Calculated properties

r2SCAN+U run on Cs3UF8 (cesium uranium fluoride) (No. 186) finished: μ_0M_s = 0.046 T
r2SCAN run on orthorhombic BeSiN2 finished: index of refraction for a-polarized light = 2.059, n_b = 2.049, index of refraction for c-polarized light = 2.092
PBEsol run on CdAl4P4Se (R3m) finished: Θ_D (elastic) = 404.1 K
r2SCAN+rVV10 shifted to the HSE06 gap run on CsCeCl5 (cesium cerium chloride) (No. 15) finished: principal refractive index at 589 nm (axis inclined 4° to c) = 1.82, n (λ = 589 nm, E nearly ⊥ bc) = 1.97, index of refraction for b-polarized light (589 nm) = 2.00
r2SCAN + SOC run on Al(OH)2Cl·2H2O (No. 15), p-type conduction (remark: The holes are so heavy that they may hop rather than move in bands, which the calculation assumes) finished: maximum PF/τ at 300 K = 5.8 ×10¹⁰ W/(m K² s), maximum PF/τ at 600 K = 3.9 ×10¹⁰ W/(m K² s), maximum PF/τ at 900 K = 3.3 ×10¹⁰ W/(m K² s)
r2SCAN run on interface between LaPd3 and β-Ga2O3(100) finished: interface energy = -1.00 J/m²
r2SCAN+rVV10 run on Pm-3m YZn(111) on P-3c1 Mg4Ta2O9(0001) finished: shortest distance across the interface = 2.47 Å, interface dipole barrier = 1.36 eV
PBEsol run on LaB2C2 (No. 140) finished: volume = 11.3 Å3/atom [lab value: LaB2C2 (P4/mbm): volume = 11.55 Å³/atom (diffraction)]
r2SCAN+D3(BJ)+SOC run on intermetallic Y4PdAg2Ga (No. 166), (10-10)-oriented surface, 4.3 Å film finished: density of states N(E) averaged over approximately E_F ± 0.2 eV = 1.000 states/eV per atom
r2SCAN+rVV10 run on Na2AgU2Se6 (sodium silver uranium selenide) (No. 12) finished: calculated smallest valence-to-conduction band separation at the same k-point = 0.17 eV, calculated E_g^SOC = 0.14 eV
r2SCAN+U run on K2Cr3Cl2F6 (No. 14) finished: elastic stiffness constant C46 = -8.1 GPa
rVV10 run on RuF2I2 (No. 65) (remark: not the ground state) finished: magnetic moment = 0.20 μB/atom
r2SCAN run on Y10NiSi5 (Fmm2) finished: magnetic moment = 0.13 μB/atom
r2SCAN run on ZnBeSe2 (zinc beryllium selenide) (No. 122) finished: V_zz at the Zn nucleus = 1.10 ×10²¹ V/m², Zn-site field-gradient asymmetry parameter = 0.00, magnitude of the Zn quadrupole coupling constant = 3.26 MHz, highest ν_NQR(Zn) = 0.977 MHz, V_zz at the Be nucleus = -0.032 ×10²¹ V/m², Be-site field-gradient asymmetry parameter = 0.00
B3LYP run on ordered Mg0.5Zn0.5O (No. 123), +1.5% uniaxial strain along [110] finished: calculated direct gap E_g,dir = 4.974 eV [lab value: Mg0.5Zn0.5O (alloy, P63mc): band gap = 4.5 eV (film)]
r2SCAN run on CaFeO2Cl (C2/m), (100) surface, 4.7 Å film (remark: not the ground state) finished: mean nearest-neighbor separation = 2.082 Å, slab thickness between the outermost nuclei = 3.831 Å, minimum nearest-neighbour distance = 1.770 Å
r2SCAN run on intermetallic La2PdZn4Al3 (No. 115) finished: ΔE_f = -0.50 eV per atom
r2SCAN + SOC run on SrGaGeH (No. 156), n-type carriers (remark: The undoped crystal's own electrons and holes change the coefficient by 10 μV/K or more up to 10¹⁸ per cm³ at 900 K, and the second set's often at heavier doping and lower temperature too. Those values hang on the gap, and on giving electrons and holes the same relaxation time. r2SCAN usually makes a gap too narrow. HSE06 gives these bands a gap of 0.97 eV) finished: maximum PF/τ at 300 K = 18 ×10¹⁰ W/(m K² s), maximum PF/τ at 600 K = 46 ×10¹⁰ W/(m K² s), maximum PF/τ at 900 K = 86 ×10¹⁰ W/(m K² s)
r2SCAN+rVV10 run on a-Hf15.7Si13.3La5.1O65.8 (remark: a learned potential made the glass) finished: high-frequency dielectric constant ε_∞ = 3.44, relative permittivity ε_r (static) = 12.5
r2SCAN run on orthorhombic ZnSiN2 (No. 33), +1% biaxial strain in the (001) plane finished: wavenumber of the lowest-lying optical phonon at the Brillouin zone centre (negative if imaginary) = 143.1 cm⁻¹, one-third of the trace of the high-frequency dielectric tensor = 4.815, isotropically averaged refractive index n(λ → ∞) = 2.194 [lab value: ZnSiN2 (Pna21): refractive index = 2.18 (film, at 676.4 nm, in the basal plane, TM guided mode, assumed to be n_y)]
r2SCAN run on stannite CuZn2GaSe4 (No. 121) finished: V_zz at the Se nucleus = 13.2 ×10²¹ V/m², Se-site field-gradient asymmetry parameter = 0.56
r2SCAN+rVV10 run on Na6I5Br (C2/m) finished: energy above the hull (EAH) = 7 meV atom⁻¹, crystal binding energy relative to isolated atoms = 2.82 eV per atom, D_calc = 3.74 g cm⁻³, SOC-corrected formation energy = -1.507 eV per atom
r2SCAN run on intermetallic La6Cu5Au (No. 71) finished: average net Bader charge per La atom = 1.26 e, average net Bader charge per Cu atom = -1.19 e, average net Bader charge per Au atom = -1.63 e
r2SCAN run on C2H7N3O2 (No. 2) (remark: doubtful) finished: orientationally averaged effective hole mass (harmonic average) = 3.455 m_e
r2SCAN+rVV10 run on Fm-3m Li2Te(110) on F-43m Li2AgSb(110) finished: ideal work of separation (W_sep) = 0.944 J/m², shortest distance across the interface = 2.80 Å, interface dipole barrier = -0.796 eV
r2SCAN+rVV10 run on NaLa5Se8 (sodium lanthanum selenide) (No. 82) finished: ΔE_f = -2.28 eV per atom
r2SCAN run on Cu4SnP10 (copper tin phosphide) (No. 160) finished: energy above the hull (EAH) = 0.0 meV atom⁻¹, crystal binding energy relative to isolated atoms = 3.69 eV per atom, D_calc = 4.18 g cm⁻³, SOC-corrected formation energy = -0.178 eV per atom
HSE06 + SOC run on Zn2PdO4 (Imma), electrons finished: thermopower at 300 K for a doping level of 1e+18 cm⁻³ = -405 μV K⁻¹, thermopower at 300 K for a doping level of 1e+19 cm⁻³ = -218 μV K⁻¹, thermopower at 300 K for a doping level of 1e+20 cm⁻³ = -115 μV K⁻¹, thermopower at 300 K for a doping level of 1e+21 cm⁻³ = -62 μV K⁻¹
r2SCAN + SOC run on arsenopyrite-type RhP2 (No. 14) (remark: The undoped crystal's own electrons and holes change the coefficient by 10 μV/K or more up to 10¹⁹ per cm³ at 600 K and up to 10¹⁹ at 900 K, and the second set's often at heavier doping and lower temperature too. Those values hang on the gap, and on giving electrons and holes the same relaxation time. r2SCAN usually makes a gap too narrow. HSE06 gives these bands a gap of 0.81 eV) finished: 300 K undoped thermopower along the axis of third-highest σ = 554 μV K⁻¹, 600 K undoped thermopower along the axis of third-highest σ = 334 μV K⁻¹, 900 K undoped thermopower along the axis of third-highest σ = 235 μV K⁻¹
r2SCAN run on intermetallic Y4PdGa3 (No. 44) finished: volume = 23.6 Å3/atom
r2SCAN+rVV10 run on platinum silicide (011)/hexagonal boron nitride (0001) interface finished: shortest distance across the interface = 3.27 Å, interface dipole barrier = 0.61 eV
r2SCAN run on beta-NaVO3 (Pnma) finished: mean Bader basin volume V_Bader of Na = 8.7 Å^3, mean Bader basin volume V_Bader of V = 7.2 Å^3, mean Bader basin volume V_Bader of O = 17.6 Å^3